Calculated properties

1. rhombohedral SmMoO3 [R-3]: r2SCAN+U (remark: 4f levels left out) computed energy band gap 3.3 eV
2. cubic LaAg2Sn [Fm-3m]: r²SCAN computed energy band gap 0.0 eV
3. orthorhombic Ag2CrO4: r²SCAN computed energy band gap 1.5 eV; vs measured: band gap = 1.74 eV (orthorhombic, powder, UV-vis diffuse reflectance)
4. orthorhombic Co2O3F [Cmce]: HSE06 computed energy band gap 0.9 eV
5. monoclinic LiScGa2Cl6 [P2_1/c]: r²SCAN computed energy band gap 3.2 eV
6. wurtzite InSb [P6_3mc], [0001] axis strained uniaxially by -2.4%: HSE12s computed energy band gap 0.5 eV; vs measured: unstrained InSb (cubic, F-43m): band gap = 0.18 eV (300 K)
7. monoclinic BaSeO3 [P2_1/c]: HSE06 computed energy band gap 5.6 eV
8. scheelite CaCrO4: HSE06 computed energy band gap 3.6 eV
9. tetragonal KH4F5 [I4_1/a]: r²SCAN computed energy band gap 8.5 eV
10. triclinic SrSn4Se6 [P1]: HSE06 computed energy band gap 1.4 eV
11. tetragonal Li2MgCdBi2 [P-4m2]: HSE06 computed energy band gap 0.3 eV
12. orthorhombic BaGa2UCl8 [Pmmm]: HSE06 computed energy band gap 2.1 eV
13. C4H4N2 [Pna21]: HSE06 computed energy band gap 4.8 eV
14. rhombohedral Y3ScO6 [R-3]: HSE06 computed energy band gap 6.2 eV
15. monoclinic FeCoSi2 [P2_1]: r²SCAN computed energy band gap 0.0 eV
16. HfTiGe4 [C2/m], (110) surface, 11.8 Å film: HSEsol computed energy band gap 0.0 eV